First-principles data

Within LDA, NbCo2Al in P4/mmm, tetragonal (on the lattice of NbRu2Al) is found to have a lowest optical phonon at the zone centre (negative if imaginary) of 123.1 cm⁻¹.

TiSi in Cmmm was studied in GGA-PBEsol, where its lowest optical phonon at the zone centre (negative if imaginary) equals 149.9 cm⁻¹.

Within MACE-MPA-0 (machine-learned potential), VTaC2 in P-6m2 is found to have a lowest optical phonon at the zone centre (negative if imaginary) of 160.3 cm⁻¹.

NaIn in Fd-3m (-1.2% biaxial strain in the (001) plane) was studied in GGA-PBEsol, where its lowest optical phonon at the zone centre (negative if imaginary) equals 98.65 cm⁻¹, its resistivity from phonons at 300 K (in the basal plane) equals 26.08 μΩ cm, its resistivity from phonons at 300 K (along c) equals 23.19 μΩ cm, its electron-phonon coupling constant λ equals 0.299 and its electrons' mean free path at 300 K equals 12.56 nm.

Within GGA-PBEsol, ordered YSc0.5Ga0.5N2 in R-3m, rhombohedral is found to have a lowest optical phonon at the zone centre (negative if imaginary) of 77.19 cm⁻¹, a mean electronic relative permittivity of 10.43, a mean linear thermal expansion coefficient at 300 K of 10.67 10⁻⁶/K, a thermal expansion coefficient across the c axis at 300 K of 10.87 10⁻⁶/K, a thermal expansion coefficient along the c axis at 300 K of 10.27 10⁻⁶/K and a mean Grüneisen parameter at 300 K of 2.189.

Within GGA-PBE, B2 ScRu in Pm-3m, cubic (+1% biaxial strain in the (001) plane) is found to have a lowest optical phonon at the zone centre (negative if imaginary) of 203.1 cm⁻¹.

Within SCAN, LuYO3 in P3m1, trigonal is found to have a lowest optical phonon at the zone centre (negative if imaginary) of 139.3 cm⁻¹.

ordered Sc0.5In0.5N in P4/mmm, tetragonal was studied in GGA-PBEsol, where its lowest optical phonon at the zone centre (negative if imaginary) equals 150.7 cm⁻¹.

antifluorite dilithium oxide (+2.25% shear strain between [001] and [110]) was studied in WC, where its lowest optical phonon at the zone centre (negative if imaginary) equals 418.1 cm⁻¹.

C40 chromium disilicide was studied in GGA-PBEsol, where its lowest optical phonon at the zone centre (negative if imaginary) equals 205.3 cm⁻¹, its mean lattice thermal conductivity at 300 K equals 24.75 W/(m K), its lattice thermal conductivity across the c axis at 300 K equals 22.01 W/(m K), its lattice thermal conductivity along the c axis at 300 K equals 30.22 W/(m K) and its mean lattice thermal conductivity at 300 K with a single isotope of each element equals 26.20 W/(m K). Experimentally, CrSi2 (P6422) has a thermal conductivity of 6.28 W/(m K), a thermal conductivity of 10.5 W/(m K) (single crystal, in the basal plane, 300 K, less the electrons' part) and a thermal conductivity of 14.5 W/(m K) (single crystal, along c, 300 K, less the electrons' part).

AuCuIn in F-43m was studied in GGA-PBEsol, where its lowest optical phonon at the zone centre (negative if imaginary) equals 115.0 cm⁻¹.

InBN2 in P-4m2 was studied in LDA, where its lowest optical phonon at the zone centre (negative if imaginary) equals 248.9 cm⁻¹.

CdZn2Te3 in I-4m2 was studied in GGA-PBEsol, where its lowest optical phonon at the zone centre (negative if imaginary) equals 31.45 cm⁻¹, its mean lattice thermal conductivity at 300 K equals 6.440 W/(m K), its lattice thermal conductivity across the c axis at 300 K equals 7.237 W/(m K) and its mean lattice thermal conductivity at 300 K with a single isotope of each element equals 6.598 W/(m K).

hcp Ru in P63/mmc (at 9 GPa) was studied in LDA, where its lowest optical phonon at the zone centre (negative if imaginary) equals 206.5 cm⁻¹.

TiMoC in P3m1, trigonal was studied in r²SCAN, where its lowest optical phonon at the zone centre (negative if imaginary) equals 173.6 cm⁻¹.

Within GGA-PBEsol, Cd2ZnTe3 in Imm2, orthorhombic (-3% biaxial strain in the (010) plane) is found to have a lowest optical phonon at the zone centre (negative if imaginary) of 30.85 cm⁻¹.